| Compound | Space group | System | Theory | Remark | Result | measured |
|---|---|---|---|---|---|---|
| RbSiAsS$_4$ | P2$_1$/m | - | r2SCAN+rVV10 | - | calculated minimum direct band gap 2.35 eV | - |
| V2O5 | Pnma | - | r2SCAN+D4 | - | density ρ 3.44 g/cm^3; formation energy with respect to competing phases 28 meV/atom | V2O5 (Pmmn): density 3.35 g/cm³ (298 K) |
| film of tetragonal MgGeP$_2$(100) on tetragonal Si$_3$Ge(110) [diamond structure (100)], lattice match 3 | - | - | HSE06 | not checked against measurements | valence band offset of MgGeP$_2$ with respect to Si$_3$Ge -0.57 eV; conduction band offset of MgGeP$_2$ with respect to Si$_3$Ge 0.67 eV | - |
| Eu$_2$RhIrSn$_4$ | Amm2 | - | r²SCAN | - | D(E$_F$) with spin-orbit interaction 0.77 per eV per atom | - |
| ZnGeO$_3$ | C2/c | - | r²SCAN | - | mean LO phonon frequency ω$_{LO}$ 60 meV | - |
| Sr$_2$InRhO$_6$ | Fm$\bar{3}$m | - | r²SCAN | - | ε$_1$ at 633 nm 3.3; imaginary part of the dielectric constant at a wavelength of 633 nm 2.6 | - |
| TiGeO$_4$ | I$\bar{4}$m2 | - | r²SCAN | - | Ti RMS displacement per axis at 298 K 0.057 Å; Ge RMS displacement per axis at 298 K 0.057 Å; O RMS displacement per axis at 298 K 0.075 Å | - |
| MgGa$_2$S$_3$Te | P1 | - | PBEsol | - | modulus of rigidity (Hill average) 19.25 GPa; VRH Young's modulus 49.39 GPa; highest Γ-point phonon frequency of the simulation cell 348.9 cm^-1; ν$_{VRH}$ 0.283; polycrystalline longitudinal sound velocity 4.092 km/s; speed of sound (shear waves, polycrystal) 2.251 km/s | - |
| K$_2$LuIrO$_6$ | Fm$\bar{3}$m | - | r²SCAN | - | incompressibility 137 GPa | - |
| rhombohedral GeSb$_2$Te$_4$(0001)/orthorhombic BaSiO$_3$(001) interface | - | - | r2SCAN+rVV10 | - | work of separation 0.27 J m⁻²; shortest nearest-neighbor distance across the interface 3.02 Å; interface dipole potential 0.52 eV | - |
| Cs3MnO4 | Imm2 | - | r2SCAN+U | - | onset of opposite-spin states below the top of the valence band 1.19 eV; fully spin-polarised energy range at the bottom of the conduction band 0.58 eV | - |
| InCr$_4$NiSe$_8$ | F$\bar{4}$3m | - | LDA | doubtful | density of states within about 0.4 eV of the Fermi energy 0.482 states/eV per atom; DOS spin polarization near E$_F$ 62.22 %; largest local spin magnetic moment μ$_{spin}$ 2.912 μ_B | - |
| NiNb$_2$O$_6$ | P321 | - | r2SCAN+U and HSE06 | - | maximum thickness-shear electromechanical coupling coefficient k² 0.1 %; largest thin-film piezoelectric coefficient e$_{31}$,f 0.98 C/m2; largest piezoelectric energy harvesting (PEH) figure of merit 4.2 GPa | - |
| CaIrO$_3$ | R$\bar{3}$c | - | r²SCAN | - | closest Ir–O contact distance 2.01 Å; closest Ca–O contact distance 2.25 Å | - |
| Cu$_2$HgGeTeS$_3$ | Cm | - | r²SCAN | - | lattice contribution to the thermal conductivity along a at 300 K (Boltzmann transport, r2SCAN functional) 1.44 W m⁻¹ K⁻¹; b-axis lattice thermal conductivity at 300 K from the Boltzmann transport equation with r2SCAN 1.44 W m⁻¹ K⁻¹; lattice thermal conductivity along the c axis at 300 K (BTE, r2SCAN) 1.23 W m⁻¹ K⁻¹; r2SCAN BTE mean free path Λ$_{50}$ at 50% thermal conductivity accumulation at 300 K 56.7 nm; κ$_L$ (avg., isotopically pure, 300 K, r2SCAN-BTE) 1.32 W m⁻¹ K⁻¹; four-phonon scattering fraction for heat-carrying modes at 300 K from the Boltzmann transport equation with r2SCAN 23.6 % | - |
| RuBi$_4$I$_2$ | I4/m | positive charge carriers (holes) | HSE06+SOC | - | Seebeck coefficient at 900 K and a carrier concentration of 1e+18 cm⁻³ -308 μV K⁻¹; Seebeck coefficient at 900 K and a carrier concentration of 1e+19 cm⁻³ 295 μV K⁻¹; Seebeck coefficient at 900 K and a carrier concentration of 1e+20 cm⁻³ 348 μV K⁻¹; Seebeck coefficient at 900 K and a carrier concentration of 1e+21 cm⁻³ 149 μV K⁻¹ | - |
| La$_2$GeSi | Cmc2$_1$ | - | r²SCAN | - | absorptive part of the interband relative permittivity at 0.5 eV 30; absorptive part of the interband relative permittivity at 0.75 eV 24; absorptive part of the interband relative permittivity at 1 eV 21; absorptive part of the interband relative permittivity at 1.25 eV 18; absorptive part of the interband relative permittivity at 1.5 eV 18; absorptive part of the interband relative permittivity at 2 eV 16 | - |
| LiSrFeF6 | P21/c | - | r2SCAN+U shifted to the HSE06 gap | - | refractive index at 589 nm at 26° to the c axis 1.49; index of refraction along b at a wavelength of 589 nm 1.49; index of refraction at 589 nm along a principal axis tilted 29° from a 1.50 | - |
| antiperovskite Sr$_3$BiN | - | positive charge carriers (holes) | r2SCAN+SOC | The undoped crystal's own electrons and holes change the coefficient by 10 μV/K or more up to 10¹⁸ per cm³ at 600 K and up to 10¹⁹ at 900 K, and the second set's often at heavier doping and lower temperature too. Those values hang on the gap, and on giving electrons and holes the same relaxation time. r2SCAN usually makes a gap too narrow. HSE06 gives these bands a gap of 0.58 eV | Seebeck coefficient at 900 K and a carrier concentration of 1e+18 cm⁻³ 43 μV K⁻¹; Seebeck coefficient at 900 K and a carrier concentration of 1e+19 cm⁻³ 228 μV K⁻¹; Seebeck coefficient at 900 K and a carrier concentration of 1e+20 cm⁻³ 152 μV K⁻¹; Seebeck coefficient at 900 K and a carrier concentration of 1e+21 cm⁻³ 87 μV K⁻¹ | - |
| Ca$_5$Ir$_{19}$Si$_{12}$ | P$\bar{6}$2m | - | r²SCAN | - | V/N 15.6 Å³ per atom | - |
| Y$_8$AsTe$_4$S$_3$ | R$\bar{3}$m | - | r2SCAN+rVV10 | - | Y 4d partial density of states at the Fermi level per eV per Y atom 0.46; As 4s partial density of states at the Fermi level per eV per As atom 0.004; As 4p partial density of states at the Fermi level per eV per As atom 0.046; Te 5s partial density of states at the Fermi level per eV per Te atom 0.004; Te 5p partial density of states at the Fermi level per eV per Te atom 0.057; S 3p partial density of states at the Fermi level per eV per S atom 0.032 | - |
| CuAlSi$_2$P$_4$ | I$\bar{4}$2m | - | HSE06 | - | total magnetic moment per atom 0.00 Bohr magnetons per atom | - |
| Tm$_6$UO$_{12}$ | R$\bar{3}$ | native Tm interstitial (Tm$_{\mathrm{i}}$) | HSE06 | 4f levels left out | (3+/2+) thermodynamic transition level above the valence band edge 1.97 eV; (3+/2+) thermodynamic transition level below the conduction band edge 1.75 eV | - |
| W(111) [Pm$\bar{3}$n]/orthorhombic FeAl$_6$(001) interface | - | - | r2SCAN+rVV10 | - | work of separation 5.05 J m⁻²; shortest nearest-neighbor distance across the interface 2.44 Å; work function difference (W minus FeAl$_6$) -0.00237 eV | - |
| Sr-celsian (SrAl$_2$Si$_2$O$_8$) | C2/c | Al 2p3/2 level | HSE06 | - | binding energy relative to the valence band maximum 70.72 eV | - |
| InZrTe | P4/nmm | - | r2SCAN+SOC | - | V/N 30.2 Å³ per atom | - |
| Ca6TeSe5 | C2/m | at 300 K | r2SCAN+rVV10 | - | cubic-to-harmonic force ratio in percent at classical thermal displacements 18; four-phonon percentage of the total scattering rate of heat-carrying phonons 9 | - |
| TiCu$_4$Al | F$\bar{4}$3m | - | r²SCAN | - | λ$_{ep}$ 0.432; average distance an electron travels between collisions at 300 K 3.249 nm | - |
| CuScS$_2$ | Pnma | - | r²SCAN | - | V/N 18.2 Å³ per atom | CuScS2 (P3m1): volume 18.40 Å³/atom (diffraction) |
| LaY$_3$O$_6$(1 1 0) | Ia$\bar{3}$ | outermost layer YO, subsurface O and Y$_2$O$_2$, from the bulk band edges | HSE06 | - | E$_{vac}$ − E$_{VBM}$ 5.75 eV | - |
| BaBiO3 | Pm-3m | (110) surface | r²SCAN | - | E$_{surf}$ 0.51 J m⁻² | - |
| Fe$_5$Si$_3$O$_{12}$ | Cc | - | r2SCAN+U and HSE06 | - | second-order elastic constant C$_{11}$ 265 GPa; second-order elastic constant C$_{12}$ 113 GPa; second-order elastic constant C$_{13}$ 111 GPa; second-order elastic constant C$_{22}$ 251 GPa; second-order elastic constant C$_{23}$ 128 GPa; second-order elastic constant C$_{33}$ 250 GPa | - |